First-principles data

| Compound | Space group | System | Functional | Remark | Result | expt. |
|---|---|---|---|---|---|---|
| P63/mmc CuAlO2(10-10) on R-3m Ba3As2O8(01-15) | - | - | r2SCAN+rVV10 | - | ideal work of separation (W_sep) 1.12 J/m^2; minimum atom–atom distance between film and substrate 1.93 angstrom; interface dipole 1.35 eV | - |
| perovskite SrTaO2N | I4/mcm | - | r²SCAN | - | magnitude of e²qQ/h at the Ta site 2936 MHz; highest-frequency Ta NQR line 629 MHz; main component Vzz of the EFG tensor at O -3.01 ×10²¹ V/m²; EFG asymmetry parameter η at the O site 0.60; magnitude of e²qQ/h at the O site 1.86 MHz; highest-frequency O NQR line 0.526 MHz | - |
| LaPt2Cu3 | Cmmm | - | r²SCAN | - | 44 component of the elastic stiffness tensor in Voigt notation 50.6 GPa; 55 component of the elastic stiffness tensor in Voigt notation 62.8 GPa; 66 component of the elastic stiffness tensor in Voigt notation 54.5 GPa | - |
| YNi2Al3 | P6/mmm | at the lattice parameters of YPd2Al3 | MACE-MPA-0 (machine-learned potential) | without LO-TO splitting | highest-frequency Γ mode without LO–TO splitting 336 cm-1 | - |
| Cu2BeO2 | I4/mmm | - | r²SCAN | - | ΔHf -1.4 eV per atom | - |
| Mn(CO3)(SO4) | P21/m | - | HSE | - | ion-clamped dielectric constant 3.32; index of refraction 1.82; linear birefringence 0.260; reflectivity below the band gap 0.085; electronic polarizability 12.3 Å³ per formula unit | - |
| NaSrRhF6 | P312 | +1.6% biaxial strain parallel to (0001) | HSE | - | calculated minimum direct energy gap 4.663 eV; strain energy Es 1.384 meV per atom; ⟨σ∥⟩ (tension positive) 1.076 GPa | - |
| Sc3ZrP4 | Pm-3m | - | r²SCAN | - | magnetic moment per atom 0.0 μB/atom | - |
| Cs2Sr3I8 | C2/m | - | r2SCAN+rVV10 | - | m*_DOS (electrons) 0.41 m₀; Nc at room temperature 6.7e+18 cm^-3; energy difference between the first and second conduction bands 0.26 eV; mh 8.9 m₀; valence band DOS mass 8.5 m₀; effective density of states for holes at room temperature 6.2e+20 cm^-3 | - |
| Ca2PtNi3 | R-3m | N_i^0 center, 24 atoms/cell | GGA-PBEsol | - | DOS near EF (about ±0.4 eV) 0.655 states/eV per atom | - |
| Y2MgZn16 | R3m | - | r²SCAN | - | Zn–Zn nearest-neighbor distance 2.53 angstrom; nearest-neighbour Mg–Zn distance 2.66 angstrom; nearest-neighbour Y–Zn distance 2.98 angstrom | - |
| Zn2GaAl4 | R-3m | - | r²SCAN | - | ε″ (interband, 3 eV) 7.9; ε″ (interband, 5 eV) 1.3 | - |
| BaAg2GeSe2S2 | C2 | - | r2SCAN and r2SCAN+rVV10 | - | maximum polar-mode LO frequency ωLO 399 cm-1 | - |
| FeIr3Al4 | P4/mmm | - | r²SCAN | - | DOS at EF with SOC 0.21 per eV per atom; cohesive energy with SOC 5.59 eV per atom | - |
| cubic CaS(100) with a hexagonal MoS2(0001) overlayer | - | - | r2SCAN+rVV10 with HSE06 band edges | - | Ev(MoS2) - Ev(CaS) -0.151 eV; Ec(MoS2) - Ec(CaS) -2.10 eV | - |
| SrCaS2 | R-3m | start: r²SCAN | G₀W₀@r2SCAN | - | minimum direct band gap Eg (G0W0 on r2SCAN) 5.06 eV; smallest vertical gap minus band gap by single-shot GW on r2SCAN orbitals 0.71 eV | - |
| PrPtSn | P-62m | - | r²SCAN | - | bulk modulus B0 107 GPa | - |
| manganese ditelluride (MnTe2) | Pnnm | - | r²SCAN | - | magnetic moment per atom 0.0 μB/atom | - |
| sodium tetrahydroxyborate (NaB(OH)4) | P2_1/c | - | r2SCAN+rVV10 shifted to the HSE06 gap | - | n∞ 1.48; ion-clamped dielectric constant 2.19; 589 nm refractive index 1.49; optical birefringence (λ → ∞) 0.032; Δn at 589 nm 0.033; Vd 88 | NaB(OH)4 (P-1): refractive index = 1.484 (at 589 nm, greatest principal value) |
| Au2Zn2Al | Cmc2_1 | - | r²SCAN | - | DOS(EF) 0.20 per eV per atom | - |
| Gd6TeO12 | R-3 | - | GGA-PBEsol | - | ρ_calc 7.919 g cm⁻³; ⟨dNN⟩ 2.123 angstrom; lattice parameter a 9.865 angstrom; unit cell dimension c 9.428 angstrom; mean Gd-site bond distance (CN = 7) 2.370 angstrom | - |
| CeCr2B6 | Immm | - | r²SCAN | - | main component Vzz of the EFG tensor at Cr 5.45 ×10²¹ V/m²; EFG asymmetry parameter η at the Cr site 0.49; magnitude of e²qQ/h at the Cr site 19.8 MHz; highest-frequency Cr NQR line 10.3 MHz | - |
| Cu2MgSiSe2S2 | C2 | negative charge carriers (e⁻) | HSE06 + SOC | - | Seebeck coefficient at room temperature and a carrier concentration of 1e+18 cm⁻³ -300 μV/K; Seebeck coefficient at room temperature and a carrier concentration of 1e+19 cm⁻³ -126 μV/K; Seebeck coefficient at room temperature and a carrier concentration of 1e+20 cm⁻³ -33 μV/K | - |
| Zn2Si2As3P | C2 | - | an optimally tuned hybrid with spin-orbit coupling | - | calculated band-gap energy 1.8 eV | - |
| HfPd9Sn2 | P4/mmm | V_Pd^0 center (site 1 of 4), 24 atoms/cell | r2SCAN+SOC | - | DOS near EF (about ±0.4 eV) 0.248 states/eV per atom | - |
| Sc3SbO7 | C222_1 | - | r²SCAN | - | distance to the convex hull 58 meV per atom; crystal binding energy relative to isolated atoms 6.23 eV per atom; ρ_calc 4.84 g cm⁻³; formation energy per atom including spin-orbit coupling -3.093 eV per atom | - |
| nickel tantalate (NiTa2O6) | Cmmm | - | GGA-PBEsol | not the ground state | highest spin magnetic moment among all atomic sites 1.523 μB | NiTa2O6 (tri-rutile, P42/mnm): ordered moment = 1.93 μB (for Ni, 2 K, neutron powder diffraction) |
| CsCuSb2Cl8 | P-1 | - | r2SCAN+rVV10 | - | distance to the convex hull 43 meV per atom; crystal binding energy relative to isolated atoms 2.97 eV per atom; ρ_calc 3.38 g cm⁻³; formation energy per atom including spin-orbit coupling -1.215 eV per atom | - |
| Ti2Co | I4/mcm | (100) face, film 11.6 angstroms in thickness | HSE | doubtful: it includes the strain energy of another functional's geometry | surface formation energy 2.4 J/m^2 | - |
| YRh2Al2 | I4/mmm | on the lattice of YCo2Al2 | PBEsol+SOC | - | DOS near EF (about ±0.2 eV) 0.535 states/eV per atom | - |
| MgMn5Te6 | P3m1 | - | MN15 | - | calculated band-gap energy 3.1 eV | - |
| Bi3In4S10 | P-1 | H_i center | r2SCAN with HSE06 band edges | - | E(−/+) - E_VBM 1.31 eV; E_CBM - E(−/+) 0.27 eV | - |